| compound | space group | system | method | result | experiment |
|---|---|---|---|---|---|
| ScBe5 | P6/mmm | - | DFT (r2SCAN) | lowest optical-branch frequency at the BZ center (negative for an imaginary mode) 267.3 cm⁻¹; average linear CTE at 300 K 9.509 ppm/°C; α⊥c(300 K) 9.963 ppm/°C; linear thermal expansivity along c at 300 K 8.601 ppm/°C; mean Gruneisen parameter ⟨γ⟩ (300 K) 1.147; Cp (300 K) 104.82 J/(mol K) | - |
| PdAgSb4 | P4/mmm | - | PBEsol+DMFT | linear specific heat coefficient γ 5.574 mJ/(mol K²) | - |
| Cu2Li4AsP | Pmn21 | - | r2SCAN, harmonic, at constant volume | lattice specific heat at 298 K in the harmonic approximation (r2SCAN) 176.8 J/(mol K) | - |
| Sr5Ag4Zn | P4/mmm | - | DFT (r2SCAN) | formation energy relative to the convex hull 58 meV atom⁻¹; cohesive energy (E_coh) 2.41 eV atom⁻¹; density of states at the Fermi level 0.82 per eV per atom; bare linear specific-heat coefficient γb 19.2 mJ/(mol K²); theoretical density 5.26 g/cc | - |
| orthorhombic RuB2 | - | (100) in-plane biaxial strain of +1% | PBEsol+DMFT | linear specific heat coefficient γ 1.440 mJ/(mol K²) | RuB2 (Pmmn): Sommerfeld coefficient = 1.65 mJ/(mol K²) (from 0.085 to 3 K, from the heat capacity, on a polycrystal) |
| Gd5Sb3 | P63/mcm | - | r2SCAN+rVV10 | formation energy relative to the convex hull 4 meV atom⁻¹; cohesive energy (E_coh) 4.85 eV atom⁻¹; density of states at the Fermi level 0.46 per eV per atom; bare linear specific-heat coefficient γb 8.72 mJ/(mol K²); theoretical density 8.45 g/cc; energy of formation including the spin-orbit interaction -1.120 eV atom⁻¹ | formation enthalpy = -880 kJ/mol (powder, 300 K, calorimetry) |
| RhLa2S | Cmcm | - | r2SCAN+rVV10 | formation energy relative to the convex hull 64 meV atom⁻¹; cohesive energy (E_coh) 5.90 eV atom⁻¹; density of states at the Fermi level 0.59 per eV per atom; bare linear specific-heat coefficient γb 5.56 mJ/(mol K²); theoretical density 6.95 g/cc | - |
| In3MgSr2 | Cm | - | DFT (r2SCAN) | formation energy relative to the convex hull 7 meV atom⁻¹; cohesive energy (E_coh) 2.60 eV atom⁻¹; density of states at the Fermi level 0.36 per eV per atom; bare linear specific-heat coefficient γb 5.04 mJ/(mol K²); theoretical density 5.00 g/cc | - |